Crystal	Space group	System	Theory	Remark	Result	experimental value
Sr2NiPt4Ge3	P-4m2	-	r2SCAN	-	number of 4p electrons per germanium atom in filled states 3.0; DOS-weighted average of E − E_F over occupied Ge 4p states -3.79 eV	-
ZrOSe	P4/nmm, No. 129	lattice parameters set to ZrOS values	MN15	-	calculated minimum direct band gap 2.575 eV	-
RbSn3As3	Pnma, No. 62	-	r²SCAN+rVV10	-	volume 29.9 Å3/atom	-
PbNiIO6	P312, No. 149	-	r2SCAN	-	average vibrational frequency of the lead atoms 68 cm^-1; average vibrational frequency of the nickel atoms 295 cm^-1; average vibrational frequency of the iodine atoms 259 cm^-1; average vibrational frequency of the oxygen atoms 435 cm^-1	-
Ca5PbS6	C2/m, No. 12	-	r2SCAN	-	closest Ca–S contact distance 2.80 angstrom; closest Pb–S contact distance 2.95 angstrom	-
Pd3PtB	Immm, No. 71	-	r2SCAN	-	interband imaginary permittivity ε″ at 0.5 eV 70; interband imaginary permittivity ε″ at 0.75 eV 52; interband imaginary permittivity ε″ at 1 eV 39; interband imaginary permittivity ε″ at 1.25 eV 32; interband imaginary permittivity ε″ at 1.5 eV 23; interband imaginary permittivity ε″ at 2 eV 16	-
Heusler NbCo2Al	-	pressurized to 8 GPa	HSEsol	-	net magnetization 0.50 Bohr magnetons per atom	NbCo2Al (Fm-3m) at ambient pressure: saturation moment per atom 0.338 μB (at 4.2 or 5 K)
Li3AuHg2In3	P-62m	-	r2SCAN	-	principal component of the electric field gradient at the lithium site 0.02 ×10²¹ V/m²; principal component of the electric field gradient at the indium site 5.73 ×10²¹ V/m²; EFG asymmetry parameter η at the In site 0.67; magnitude of e²qQ/h at the In site 107 MHz; frequency of the uppermost In NQR line 17.2 MHz	-
FrCsPb2F6	Fm-3m	-2.4% biaxial strain in the (111) plane, other dimensions held	r2SCAN	without LO-TO splitting	highest optical phonon frequency at Γ 459 cm^-1	-
W2CSi	Pmc2_1, No. 26	-	PET-MAD-S 1.6 (machine-learned potential)	-	volume 12.6 Å3/atom	-
YCuSeS	P3m1, No. 156	-	r2SCAN	-	ab-plane effective electron mass 0.65 m0; electron mass parallel to the c-axis 7.3 m0	-
MnPd2Ag	P4/mmm	-	r2SCAN	-	number of 3d electrons per manganese atom in filled states 5.4; DOS-weighted average of E − E_F over occupied Mn 3d states -3.42 eV; number of 4d electrons per palladium atom in filled states 9.5; DOS-weighted average of E − E_F over occupied Pd 4d states -2.88 eV; number of 4d electrons per silver atom in filled states 9.9; DOS-weighted average of E − E_F over occupied Ag 4d states -4.52 eV	-
Zr2ZnSi	P21/m	-	r2SCAN	-	unscreened intraband plasma energy 3.76 eV; minimum Drude plasma frequency over polarization directions 2.44 eV; lowest bulk plasmon energy 16.64 eV; absorptance averaged over the solar spectrum in the opaque limit 50 %; luminous transmittance T_lum for a 10 nm thin film 32 %; hyperbolic window width 0.00 eV	-
Rb2LuScO4	Pmma, No. 51	-	r²SCAN+rVV10	-	net magnetization 0.00 Bohr magnetons per atom	-
ScMoC2	P6_3/mmc, No. 194	-	isotropic Eliashberg theory in r²SCAN	-	superconducting critical temperature T_c from the isotropic Eliashberg equations 52.7 K	-
CuAu-I ordered In0.5Ga0.5As	-	tin-hydrogen pair (Sn_{In}–H_{i}), ordered alloy structure	HSE06	-	metastable transition level ε(+1/0) measured from the VBM 0.10 eV; metastable transition level ε(+1/0) measured down from the CBM 0.53 eV	-
ordered Cd0.8Zn0.2S0.2Te0.8	Cm, No. 8	-	PET-OMAD-S (machine-learned potential)	-	Hill shear modulus 15.92 GPa; Young's modulus (Voigt–Reuss–Hill average) 42.64 GPa; Poisson's ratio (Hill) 0.339; longitudinal sound velocity v_l (polycrystalline) 3.384 km/s; v_t (polycrystal) 1.669 km/s; Debye temperature Θ_D from the average sound velocity 178.1 K	-
BaAu4Al4	P4_2/nmc, No. 137	-	r2SCAN	-	volume-normalized absorption cross section of a small nanosphere in water (400–700 nm) 17 μm²/μm³; volume-normalized absorption cross section of a small nanosphere in water (700–1350 nm) 4.6 μm²/μm³	-
α-silicon nitride	-	+2.25% shear, axes [0001] and [11-20]	GW (G0W0@r²SCAN)	-	calculated minimum direct band gap 6.587 eV	unstrained Si3N4 (P31c): optical gap 5.6 eV (powder, diffuse reflectance edge)
Li11NiO24	C2/m, No. 12	-	a learned potential, on a structure that the potential relaxed and DFT didn't	-	volume after relaxation with a machine-learning interatomic potential instead of DFT 8.74 Å3/atom; E_f (MLIP energy and geometry, not DFT-relaxed) -0.982 eV per atom; machine-learned force field energy above the hull of competing phases (MLFF-optimised geometry, not optimised by DFT) 139 meV atom⁻¹	-
Sc4NSe2S	P2/m, No. 10	-	r2SCAN	-	resistivity × MFP, worst axis 50.2 ×10⁻¹⁶ Ω m²	-
LuOAt	P4/nmm, No. 129	-	r²SCAN+rVV10	-	principal component of the electric field gradient at the lutetium site 21.9 ×10²¹ V/m²; EFG asymmetry parameter η at the Lu site 0.00; magnitude of e²qQ/h at the Lu site 1852 MHz; frequency of the uppermost Lu NQR line 397 MHz; principal component of the electric field gradient at the oxygen site 0.27 ×10²¹ V/m²; EFG asymmetry parameter η at the O site 0.00	-
Ba2SrGa2As4	C2/m, No. 12	at 600 kelvin	r²SCAN+rVV10	-	frequency ω at which the normalized cumulative κ_L of 100 nm grains reaches 50% 45 cm^-1; frequency ω at which the normalized cumulative κ_L of 100 nm grains reaches 90% 101 cm^-1	-
SrCaSn	P2_1/m, No. 11	-	r2SCAN	-	convex hull distance ΔE_hull 19 meV atom⁻¹; cohesive energy of the solid 3.17 eV per atom; density 3.87 g/cm3; formation energy with SOC -0.791 eV per atom	-